DFT results

crystal, space group, system, functional, remark, result, experiment
tetragonal BeP2, I41/amd, -, HSE, -, computed direct gap E_g^dir 0.40 eV, -
tetragonal SnS2, I-42d, -, r²SCAN, doubtful: it includes the strain energy of another functional's geometry, formation enthalpy -0.42 eV per atom, "SnS2 (P-3m1): formation enthalpy = -40 kcal/mol, or -0.578 eV/atom (298 K)"
trigonal Ag2GeF6, P-31m, -, HSE, -, computed direct gap E_g^dir 3.86 eV, -
YMgRh4, P63mc, -, GGA-PBEsol, -, volume per atom 16.4 A^3/atom, -
CsHgScI6, R3, -, r2SCAN+rVV10, -, electron effective mass m* 2.12 mₑ, -
monoclinic Na2IrO4, P2/c, -, r²SCAN, -, maximum on-site magnetic moment 0.92 μB; saturation magnetisation μ_0M_s 0.00 T; min(E_non-FM) − E_FM -150 meV per magnetic atom, -
trigonal Ga3P2Sb, P3m1, -, PBEsol+SOC, -, computed energy band gap 0.00 eV, "Ga3P2Sb (alloy, F-43m): band gap = 1.65 eV (film)"
cubic Sr2NiRuO6, Fm-3m, -, r2SCAN+U, -, maximum on-site magnetic moment 1.73 μB; saturation magnetisation μ_0M_s 0.39 T; absolute DOS spin polarization at E_F 100 %; min(E_non-FM) − E_FM 41 meV per magnetic atom, -
tetragonal PdO, P42/mmc, at 5 GPa, GGA-PBEsol, -, single-crystal elastic constant C44 23.95 GPa; ν_VRH 0.423; polycrystalline longitudinal sound velocity 5.440 km/s; isotropic aggregate V_S 1.983 km/s; elastic-constant Debye temperature T_D 293.2 K, -
hexagonal KNaReH9, P-62m, -, r2SCAN+rVV10, -, formation enthalpy -0.31 eV per atom, -
trigonal Ga3N2P, P3m1, -, GGA-PBEsol, -, a-axis length 3.384 Å; unit-cell edge length c 8.474 Å; D_calc 5.298 g/cc; mean nearest-neighbor separation 2.011 Å, -
rhombohedral ordered In0.5Ga0.5S0.5Se0.5, R3m, -1.5% [11-20] uniaxial strain, HSE06@PBE, -, computed energy band gap 1.70 eV, -